{"compound": "trigonal Ac₂SiCl₂", "space_group": "P-3m1", "method": "r²SCAN+rVV10 shifted to the HSE06 gap", "n(E ⊥ c) at 589 nm": 2.59, "refractive index n_c at 589 nm": 3.30}
{"compound": "monoclinic Li₄SeO₅", "space_group": "C2/c", "system": "Cl-on-O substitution (Cl_O), 8f (0.18, 0.33, 0.66), growth conditions giving the lowest defect formation energy", "method": "r²SCAN with HSE06 band edges", "defect formation energy ΔH_D,q (q = +1, E_F = E_V) [eV]": 0.25, "defect formation energy ΔH_D,q (q = 0, E_F = E_V) [eV]": 3.19, "defect formation energy ΔH_D,q (q = -1, E_F = E_V) [eV]": 6.71}
{"compound": "a-SiAlOx (Si:Al = 64:36)", "method": "r²SCAN+rVV10", "remark": "a learned potential made the glass", "phonon heat capacity C_v(500 K) in the harmonic approximation [kJ/(kg K)]": 0.985, "phonon heat capacity C_v(600 K) in the harmonic approximation [kJ/(kg K)]": 1.05}
{"compound": "cubic Fe₆Sn₂₃", "space_group": "Fm-3m", "method": "DFT (r2SCAN)", "maximum local magnetic moment [Bohr magnetons]": 2.50, "saturation magnetisation μ_0M_s [T]": 0.00, "spin polarization ratio at the Fermi energy (absolute value) [%]": 0.00, "FM stabilisation energy against the most favourable competing order [meV per magnetic atom]": -49}
{"compound": "RbInSe2", "space_group": "C2/c", "method": "r²SCAN+rVV10", "m_e* (DOS) [m_0]": 0.24, "conduction-band effective DOS at room temperature [cm⁻³]": 3e+18, "gap to the next-higher conduction band [eV]": 0.56, "effective mass of holes [m_0]": 1.9, "density-of-states mass m_d* for holes [m_0]": 6.3, "N_V (300 K) [cm⁻³]": 4e+20}
{"compound": "Sc2P", "space_group": "P4/nmm", "method": "DFT (r2SCAN)", "elastic shear modulus [GPa]": 69.3, "Young modulus [GPa]": 168, "lateral contraction ratio ν": 0.21, "D_calc [g/cc]": 3.60, "B [GPa]": 96.8, "universal anisotropy": 0.10}
{"compound": "BaCe2MnS5", "space_group": "I4/mcm", "method": "r²SCAN and PBEsol+U", "frequency of the highest polar LO mode [1/cm]": 400}
{"compound": "rhombohedral RbKAl₂Br₈", "space_group": "R-3", "method": "r²SCAN+rVV10", "E_form [eV/atom]": -1.57}
{"compound": "rhombohedral CsTl₂Sc₃F₁₂", "space_group": "R-3m", "method": "DFT (r2SCAN)", "m_e* (DOS) [m_0]": 20, "conduction-band effective DOS at room temperature [cm⁻³]": 2.3e+21, "gap to the next-higher conduction band [eV]": 0.00, "effective mass of holes [m_0]": 3.8, "density-of-states mass m_d* for holes [m_0]": 3.5, "N_V (300 K) [cm⁻³]": 1.6e+20}
{"compound": "triclinic LiHC₂O₂", "space_group": "P-1", "method": "r²SCAN+rVV10", "cell volume per atom [Å^3/atom]": 9.5, "lab value": "volume 9.79 Å³/atom (120 K, diffraction)"}
{"compound": "Pm-3m NiAl (110)/Im-3m W (110)", "method": "r²SCAN+rVV10", "work per unit area to separate the interface into two free surfaces [J m-2]": 4.42, "minimum interfacial distance [Å]": 2.59, "junction contact potential [eV]": -0.21}
{"compound": "tetragonal PZT 25/75 (Pb₄ZrTi₃O₁₂)", "space_group": "I4mm", "system": "Cr-on-Zr substitution (Cr_Zr)", "method": "r²SCAN with HSE06 band edges", "zero-phonon line energy E_ZPL for capture of an electron by the defect with charge 0 [eV]": 2.14, "relaxation energy E_rel (electron capture, initial charge 0) [eV]": 1.08, "average phonon energy ⟨ħω⟩ for electron trapping at a defect of charge 0 [meV]": 72, "classical barrier height E_b for radiationless electron capture at defect charge 0 [eV]": 0.26, "E_em (radiative e⁻ capture, initial charge 0) [eV]": 1.06, "PL FWHM (300 K, electron capture, initial charge 0) [eV]": 0.70}
{"compound": "C15 TaV₂", "space_group": "Fd-3m", "method": "DFT (r2SCAN)", "compression modulus [GPa]": 208, "lab value": "bulk modulus 194 GPa (resonant ultrasound spectroscopy)"}
{"compound": "RhPdZnAl", "space_group": "P4mm", "system": "at 6 GPa", "method": "DFT (PBEsol)", "calculated band gap [eV]": 0.00}
{"compound": "tetragonal Mn₃Fe", "space_group": "P4/mmm", "method": "DFT (r2SCAN)", "E_form [eV/atom]": 0.05}
{"compound": "P6₃/mmc Ti (10-11) on top of F-43m CdS (110)", "method": "r²SCAN+rVV10 with HSE06 band edges", "remark": "this method failed a lab check: a barrier's change between two metals on one substrate", "n-type Schottky barrier [eV]": 0.133, "p-type Schottky barrier [eV]": 1.98, "lab value": "Ti on CdS: Schottky barrier for electrons 0.84 eV (n-type)"}
{"compound": "orthorhombic strontium zinc oxide (SrZnO₂)", "space_group": "Pna2₁", "method": "DFT (r2SCAN)", "remark": "signs depend on the cell's orientation", "Pockels tensor component r33 (electronic part) [pm/V]": -0.01, "Pockels tensor component r13 (electronic part) [pm/V]": 0.53, "Pockels tensor component r51 (electronic part) [pm/V]": 0.56, "Pockels tensor component r23 (electronic part) [pm/V]": 0.44, "Pockels tensor component r42 (electronic part) [pm/V]": 0.45}
{"compound": "Ti2NbGa", "space_group": "Fm-3m", "method": "DFT (PBEsol)", "near-Fermi-level density of states (DOS, window half-width ≈ 0.2 eV) [states/eV per atom]": 0.808, "mean Fermi velocity ⟨v_F⟩ [10⁵ m/s]": 3.815, "polycrystalline shear modulus in the Voigt-Reuss-Hill approximation [GPa]": 59.85, "E_VRH [GPa]": 157.8, "second-order elastic constant C11 [GPa]": 190.6, "second-order elastic constant C12 [GPa]": 121.6}
{"compound": "trigonal Zr₅Al₃", "space_group": "P-3m1", "method": "DFT (r2SCAN)", "calculated band gap [eV]": 0.00}
{"compound": "tetragonal Ba₂MgZn₃Ga₄", "space_group": "P-4m2", "method": "DFT (r2SCAN)", "reflectivity (450 nm) [%]": 54, "reflectivity (550 nm) [%]": 53, "reflectivity (633 nm) [%]": 48, "reflectivity (650 nm) [%]": 50}
{"compound": "In5Br4Cl", "space_group": "R-3m", "method": "r²SCAN+rVV10", "hole eff. mass (ab plane) [m_0]": 0.29, "effective mass of holes in the c direction [m_0]": 0.33}
{"compound": "cubic ScPtAgZn (110)", "space_group": "F-43m", "system": "slab thickness = 9.0 Å", "method": "DFT (PBEsol)", "surface energy σ [J m-2]": 1.22}
{"compound": "TiSi2C3", "space_group": "P63mc", "system": "+1% uniaxial strain along [0001]", "method": "DFT (PBEsol)", "calculated band gap [eV]": 1.12}
{"compound": "Ti2BN", "space_group": "Cmcm", "method": "DFT (r2SCAN)", "lowest principal value of ρ_e-ph at room temperature from r2SCAN with any correction for spin-orbit interaction [micro-ohm cm]": 23.56}
{"compound": "orthorhombic Ba₃Au₂Zn₂", "space_group": "Immm", "method": "DFT (r2SCAN)", "elastic shear modulus [GPa]": 8.8, "Young modulus [GPa]": 23.9, "lateral contraction ratio ν": 0.37, "D_calc [g/cc]": 7.04, "B [GPa]": 29.1, "universal anisotropy": 0.36}
{"compound": "P6₃/mmc MoTe₂ (0001) on top of Fm-3m PbSe (100), lattice match 2", "method": "r²SCAN+rVV10 with HSE06 band edges", "valence band offset of the film with respect to the substrate [eV]": -0.494, "conduction band offset of the film with respect to the substrate [eV]": 0.404}
{"compound": "hexagonal BaGeTeO₆ (20-23)", "space_group": "P-6c2", "method": "r²SCAN+rVV10", "remark": "may be polar", "surface energy σ [J m-2]": 1.17}
{"compound": "Ba3Sr2Ca3", "space_group": "Immm", "method": "DFT (r2SCAN)", "saturation magnetisation μ_0M_s [T]": 0.009, "electron spin polarisation at ε_F [%]": 8}
{"compound": "monoclinic Bi₄(P₂S₆)₃", "space_group": "P2₁/c", "method": "r²SCAN+rVV10", "cell volume per atom [Å^3/atom]": 23.8}
{"compound": "rhombohedral Lu6MoO12", "space_group": "R-3", "method": "HSE06+BSE", "remark": "doubtful", "binding energy E_b of the lowest-energy direct exciton [eV]": 0.919, "E_X (lowest bright state) [eV]": 3.123, "n_BSE(589 nm)": 2.189}
{"compound": "wurtzite-derived Mg₂PN₃", "system": "biaxially strained by -1.2% in the (100) plane", "method": "DFT (PBEsol)", "conduction-band effective mass [m_0]": 0.40}
{"compound": "Li3Y2MnS6", "space_group": "P-1", "method": "r²SCAN shifted to the HSE06 gap", "zero-frequency electronic refractive index": 2.56, "high-frequency dielectric constant": 6.53, "refractive index at 589 nm": 2.68, "birefringence in the long-wavelength limit": 0.282, "Δn at 589 nm": 0.504, "direct absorption edge (α = 1 μm⁻¹) [eV]": 1.17}